* cubic perovskite CaSnO3: r²SCAN shear modulus 96 GPa, Young modulus 242 GPa [measured: CaSnO3 (Pnma): shear modulus = 89.3 GPa (powder, ultrasonic interferometry)]
* tetragonal barium strontium iridium nitride BaSrIr2N2 (P-4m2): r²SCAN absolute value of eQV_zz/h at the strontium nucleus 31.4 MHz, highest NQR transition frequency for Sr 5.24 MHz, Vzz at the N nucleus -4.67 ×10²¹ V/m², EFG asymmetry (N) 0.04, absolute value of eQV_zz/h at the nitrogen nucleus 2.31 MHz, highest NQR transition frequency for N 1.75 MHz
* hexagonal titanium tantalum sulfide TiTa3S6 (P6322): r²SCAN plasma frequency ωp 0.67 eV, root-mean-square Fermi velocity 2.04 ×10⁵ m/s, resistivity–mean free path product (ρλ) 325 ×10⁻¹⁶ Ω m², lowest plasma frequency ωp 0.64 eV, highest plasma frequency ωp in any direction 0.72 eV, figure of merit ρλ along the optimal transport axis 285 ×10⁻¹⁶ Ω m²
* hexagonal barium gallium chromium oxide BaGa3Cr9O19 (P63mc): r2SCAN+U bulk modulus B0 186 GPa
* brannerite-type ZnV2O6 (C2/m), O vacancy, site 4i at 0.31 0 0.43: r2SCAN with HSE06 band edges (remark: further charges may be stable) (2+/+) defect level above the top of the valence band 2.25 eV, (2+/+) defect level below the bottom of the conduction band 1.56 eV
* hexagonal LaCeH2Br4 (P-6m2): r2SCAN+rVV10 DOS effective mass md* of the conduction band 28 m₀, effective DOS Nc (T = 300 K) 3.7e+21 cm^-3, energy offset of the next same-spin conduction band 0.00 eV, density of states effective mass of holes 18 m₀, effective density of states in the valence band at room temperature 1.9e+21 cm^-3, spacing between the uppermost valence band and the next one of like spin 0.00 eV
* monoclinic Mg6Se5S (10-1) (C2/m), Mg6Se5S-terminated, with Mg6Se5S beneath: r²SCAN computed surface electronic gap 2.46 eV
* hexagonal cesium titanium chloride Cs3Ti2Cl9 (P63/mmc): r2SCAN+U+rVV10 ΔHf -2.17 eV atom⁻¹
* tetragonal VNiRhZn intermetallic (P4mm): r²SCAN PDOS(EF) of vanadium 3d orbitals per eV per atom of V 1.36, PDOS(EF) of nickel 3d orbitals per eV per atom of Ni 0.63, PDOS(EF) of rhodium 4d orbitals per eV per atom of Rh 0.45, PDOS(EF) of zinc 3d orbitals per eV per atom of Zn 0.008
* cubic Mg3TiNi2 intermetallic (Fd-3m): r²SCAN plasma frequency 2.7 eV, root mean square electron velocity on the Fermi surface 0.32 ×10⁶ m/s, ħω_ln 23 meV, root-mean-square phonon energy ħω_2 weighted by electron–phonon coupling 26 meV, electron-phonon coupling constant λ times mean square phonon energy 120 meV², energy below which phonons contribute 50% of the EPC constant λ 24 meV
* tetragonal Hf2ZrGa intermetallic (P4/mmm): r²SCAN mean Bader charge on hafnium atoms 0.41 e, mean Bader charge on zirconium atoms 0.61 e, mean Bader charge on gallium atoms -1.43 e
* triclinic C13H13ClN4O (P-1): r2SCAN+rVV10 energy separation ΔE to the next valence band 0.12 eV